DFT results

VAlB4 [P6/mmm] by r2SCAN (remark: The state that began with all its spins parallel has lost its moments, and lies 20 meV per spin above this order in r2SCAN, which is far less than parallel spins do in the model. So its spins don't follow the model, and none of these values can be relied on) → Curie–Weiss temperature -431 K, bandwidth of spin-wave excitations 386 meV
Tl3PaV2S6 [C2/m] by r2SCAN → Curie–Weiss temperature -74 K
KCrO2 [P63/mmc] by r2SCAN+U → Curie–Weiss temperature -21 K; vs measured: KCrO2 (R-3m): Curie-Weiss temperature -220 K (from the magnetic susceptibility)
hexagonal AlZnGd3S7 [P63] by r2SCAN → Curie–Weiss temperature -5.6 K
monoclinic Co3K2O6 [C2] by r2SCAN+U → Curie–Weiss temperature -38 K
rhombohedral Co6Nb3Ta4 [R-3m] by r2SCAN → Curie–Weiss temperature -150 K
trigonal CsFeSe2O8 [P-3m1] by r2SCAN+U → Curie–Weiss temperature -51 K
monoclinic Mo2YBa3O9 [Cm] by r2SCAN+U → Curie–Weiss temperature 11 K